C15H18N2O2S (space group P-1) was studied in r2SCAN+rVV10, where its electric field gradient V_zz at S equals 1.61 ×10²¹ V/m², its sulfur electric field gradient (EFG) asymmetry parameter equals 0.03, its magnitude of the S quadrupole coupling constant equals 2.70 MHz and its highest zero-field quadrupole resonance frequency of the S nuclei equals 1.35 MHz.
Within r2SCAN + SOC, n-type conduction in orthorhombic MoS₄W (space group Cmm2) (remark: The undoped crystal's own electrons and holes change the coefficient by 10 μV/K or more up to 10¹⁸ per cm³ at 900 K, and the second set's often at heavier doping and lower temperature too. Those values hang on the gap, and on giving electrons and holes the same relaxation time. r2SCAN usually makes a gap too narrow. HSE06 gives these bands a gap of 1.49 eV) is found to have a thermoelectric power at 900 K and a carrier density of 1e+18 cm⁻³ of -685 μV/K, a thermoelectric power at 900 K and a carrier density of 1e+19 cm⁻³ of -554 μV/K, a thermoelectric power at 900 K and a carrier density of 1e+20 cm⁻³ of -359 μV/K and a thermoelectric power at 900 K and a carrier density of 1e+21 cm⁻³ of -176 μV/K.
Within r²SCAN, orthorhombic NbPd₄Pt (space group Cmmm) is found to have a DOS at E_F with SOC of 0.67 per eV per atom.
tetragonal O₂SmTbTe (space group I4mm) was studied in r²SCAN, where its nearest-neighbour bond length d(Tb–O) equals 2.25 Å, its nearest-neighbour bond length d(Sm–O) equals 2.30 Å and its nearest-neighbour bond length d(Sm–Te) equals 3.46 Å.
Within r2SCAN+rVV10, monoclinic CsNbSe₄Sr (space group P2₁/m) is found to have a V/N of 34.0 Å³/atom.
La2CrRu3P4 (space group P-4m2) was studied in GGA-PBEsol, where its V/N equals 16.5 Å³/atom.
Within LDA (VWN), Nb substituting for Co in VCo3 (space group Pm-3m) (16.7% Nb) is found to have an electronic density of states near the Fermi level (within about 0.4 eV) of 1.028 states/eV per atom.
Within r2SCAN + SOC, n-type conduction in orthorhombic BaTe₂ (space group Pnma) (remark: The undoped crystal's own electrons and holes change the coefficient by 10 μV/K or more up to 10¹⁸ per cm³ at 600 K and up to 10¹⁹ at 900 K, and the second set's often at heavier doping and lower temperature too. Those values hang on the gap, and on giving electrons and holes the same relaxation time. r2SCAN usually makes a gap too narrow. HSE06 gives these bands a gap of 0.76 eV) is found to have a max. power factor/τ (T = 300 K) of 10 ×10¹⁰ W/(m K² s), a max. power factor/τ (T = 600 K) of 19 ×10¹⁰ W/(m K² s) and a max. power factor/τ (T = 900 K) of 25 ×10¹⁰ W/(m K² s).
cubic Hg₃MnTe₄ (space group P4̄3m) was studied in r2SCAN+rVV10, where its average Bader charge of Hg equals 0.18 e, its average Bader charge of Mn equals 0.96 e and its average Bader charge of Te equals -0.37 e.
monoclinic PdPt₂Sn₄ (space group C2/m) was studied in r²SCAN, where its imaginary part of the interband dielectric function at 3 eV equals 14 and its imaginary part of the interband dielectric function at 5 eV equals 7.3.
Mg3Ni4P4 (space group Immm) was studied in r²SCAN, where its average interband ε₂ between 800 and 2500 nm equals 15.
When MnWO4 (P2/c) is measured, the bulk modulus is 131 GPa (single crystal, high-pressure single-crystal diffraction of Macavei and Schulz). Within revPBE+D3, under hydrostatic pressure, MnWO4 (space group P2/c) (remark: D3 may have made this false) is found to have a bulk modulus of 123 GPa.